Ni$_{2}$CaSi (P6$_{3}$/mmc); DFT (r2SCAN); heat capacity C$_{v}$ at 50 K: 20.4 J/(mol K); heat capacity C$_{v}$ at 100 K: 54.0 J/(mol K); heat capacity C$_{v}$ at 200 K: 82.0 J/(mol K); heat capacity C$_{v}$ at 298 K: 90.8 J/(mol K); heat capacity C$_{v}$ at 600 K: 97.2 J/(mol K); heat capacity C$_{v}$ at 1000 K: 98.8 J/(mol K)
Cr$_{4}$Cu$_{3}$O$_{12}$ (Im-3); r2SCAN+U; E_above_hull: 46 meV atom⁻¹; Fermi-level density of states: 0.22 per eV per atom; γ$_{band}$: 9.9 mJ/(mol K²); ρ: 5.37 g/cm³
Nb$_{2}$SrBaO$_{6}$ (Fm-3m), under 7.5 GPa; PBEsol+DMFT; electronic heat capacity coefficient: 7.68 mJ/(mol K²)
Zn$_{5}$PdCa$_{2}$ (Cmcm); DFT (r2SCAN); E_above_hull: 53 meV atom⁻¹; atomisation energy per atom: 2.32 eV per atom; Fermi-level density of states: 0.42 per eV per atom; γ$_{band}$: 7.84 mJ/(mol K²); ρ: 5.53 g/cm³
TiCa$_{3}$Sr$_{3}$S$_{8}$ (R-3m); r2SCAN+rVV10; heat capacity C$_{v}$ at 50 K: 76 J/(mol K); heat capacity C$_{v}$ at 100 K: 208 J/(mol K); heat capacity C$_{v}$ at 200 K: 315 J/(mol K); heat capacity C$_{v}$ at 298 K: 346 J/(mol K); heat capacity C$_{v}$ at 600 K: 368 J/(mol K); heat capacity C$_{v}$ at 1000 K: 372 J/(mol K)
ThCeK$_{2}$Te$_{4}$ (P2/m); r2SCAN+rVV10; atomisation energy per atom: 4.34 eV per atom; Fermi-level density of states: 0.70 per eV per atom; γ$_{band}$: 13.12 mJ/(mol K²); ρ: 5.42 g/cm³; formation energy E$_{f}$ calculated with spin–orbit coupling (SOC): -1.513 eV per atom
Ti4Mo3 (Cm), at 5 GPa; PBEsol+DMFT; electronic heat capacity coefficient: 23.443 mJ/(mol K²)
TiTaGe$_{2}$Si$_{2}$ (C2); PBEsol+DMFT; electronic heat capacity coefficient: 4.560 mJ/(mol K²)
B35 FeGe, under uniaxial strain of +3% in the [0001] direction, other dimensions fixed; PBEsol+DMFT; electronic heat capacity coefficient: 54.20 mJ/(mol K²); vs measured: FeGe (P213): Sommerfeld coefficient = 10.6 mJ/(mol K²) (at low temperatures, from the heat capacity, on single crystals)
Sn$_{2}$CoFeLa$_{6}$ (I4mm); DFT (r2SCAN); E_above_hull: 82 meV atom⁻¹; atomisation energy per atom: 4.36 eV per atom; Fermi-level density of states: 0.58 per eV per atom; γ$_{band}$: 13.6 mJ/(mol K²); ρ: 6.76 g/cm³; formation energy E$_{f}$ calculated with spin–orbit coupling (SOC): -0.406 eV per atom
Sc2NiAs (Amm2), -2% biaxial strain in the (001) plane; PBEsol+DMFT; electronic heat capacity coefficient: 5.424 mJ/(mol K²)
Ru$_{5}$NiTa$_{2}$B$_{2}$ (P4/mbm); DFT (r2SCAN); E_above_hull: 21 meV atom⁻¹; atomisation energy per atom: 6.87 eV per atom; Fermi-level density of states: 0.44 per eV per atom; γ$_{band}$: 10.4 mJ/(mol K²); ρ: 12.58 g/cm³; formation energy E$_{f}$ calculated with spin–orbit coupling (SOC): -0.428 eV per atom
monoclinic Ga2S3 (Cc); DFT (r2SCAN); 50 K vibrational entropy: 14.0 J/(mol K); 100 K vibrational entropy: 43.5 J/(mol K); 200 K vibrational entropy: 99.0 J/(mol K); 298 K vibrational entropy: 140.5 J/(mol K); 600 K vibrational entropy: 222.0 J/(mol K); 1000 K vibrational entropy: 284.5 J/(mol K); vs measured: standard entropy = 142 J/(mol K)
La3NiGa3 (C2/m); DFT (r2SCAN); E_above_hull: 58 meV atom⁻¹; atomisation energy per atom: 4.17 eV per atom; Fermi-level density of states: 0.77 per eV per atom; γ$_{band}$: 12.74 mJ/(mol K²); ρ: 6.58 g/cm³
ordered Mg$_{0.2}$Hg$_{0.8}$Se (I-4m2); r2SCAN+rVV10; E_above_hull: 31 meV atom⁻¹; atomisation energy per atom: 2.30 eV per atom; Fermi-level density of states: 0.003 per eV per atom; γ$_{band}$: 0.012 mJ/(mol K²); ρ: 7.15 g/cm³; formation energy E$_{f}$ calculated with spin–orbit coupling (SOC): -0.477 eV per atom
VCr3Al (Cm); DFT (r2SCAN); E_above_hull: 58 meV atom⁻¹; atomisation energy per atom: 3.84 eV per atom; Fermi-level density of states: 0.63 per eV per atom; γ$_{band}$: 7.45 mJ/(mol K²); ρ: 5.78 g/cm³
Ga$_{3}$NbTi$_{5}$ (P6$_{3}$/mcm); DFT (r2SCAN); E_above_hull: 0.0 meV atom⁻¹; atomisation energy per atom: 4.73 eV per atom; Fermi-level density of states: 0.48 per eV per atom; γ$_{band}$: 10.17 mJ/(mol K²); ρ: 6.19 g/cm³
Co$_{3}$PdGeSi$_{3}$ (R3); PBEsol+DMFT; electronic heat capacity coefficient: 10.384 mJ/(mol K²)
IrWNb$_{6}$ (Amm2); DFT (r2SCAN); E_above_hull: 30 meV atom⁻¹; atomisation energy per atom: 6.94 eV per atom; Fermi-level density of states: 0.52 per eV per atom; γ$_{band}$: 9.76 mJ/(mol K²); ρ: 11.36 g/cm³; formation energy E$_{f}$ calculated with spin–orbit coupling (SOC): -0.229 eV per atom
In$_{3}$Hf$_{5}$P (P6$_{3}$/mcm); DFT (r2SCAN); E_above_hull: 0.0 meV atom⁻¹; atomisation energy per atom: 5.26 eV per atom; Fermi-level density of states: 0.51 per eV per atom; γ$_{band}$: 10.80 mJ/(mol K²); ρ: 11.3 g/cm³; formation energy E$_{f}$ calculated with spin–orbit coupling (SOC): -0.551 eV per atom
Ti5Si4 (Pnma); DFT (r2SCAN); 50 K vibrational entropy: 5.4 J/(mol K); 100 K vibrational entropy: 35.1 J/(mol K); 200 K vibrational entropy: 118.8 J/(mol K); 298 K vibrational entropy: 189.9 J/(mol K); 600 K vibrational entropy: 333.9 J/(mol K); 1000 K vibrational entropy: 445.5 J/(mol K)
Sc$_{6}$C$_{2}$O (Pnnm); DFT (r2SCAN); E_above_hull: 87 meV atom⁻¹; atomisation energy per atom: 5.75 eV per atom; Fermi-level density of states: 0.53 per eV per atom; γ$_{band}$: 11.16 mJ/(mol K²); ρ: 3.48 g/cm³
IrNaAs (P4/nmm); DFT (r2SCAN); E_above_hull: 20 meV atom⁻¹; atomisation energy per atom: 4.12 eV per atom; Fermi-level density of states: 0.64 per eV per atom; γ$_{band}$: 4.53 mJ/(mol K²); ρ: 8.41 g/cm³; formation energy E$_{f}$ calculated with spin–orbit coupling (SOC): -0.417 eV per atom
Ir$_{4}$Ca$_{2}$Ge$_{3}$Sb (P-4m2); DFT (r2SCAN); E_above_hull: 71 meV atom⁻¹; atomisation energy per atom: 5.32 eV per atom; Fermi-level density of states: 0.47 per eV per atom; γ$_{band}$: 11.0 mJ/(mol K²); ρ: 10.51 g/cm³; formation energy E$_{f}$ calculated with spin–orbit coupling (SOC): -0.616 eV per atom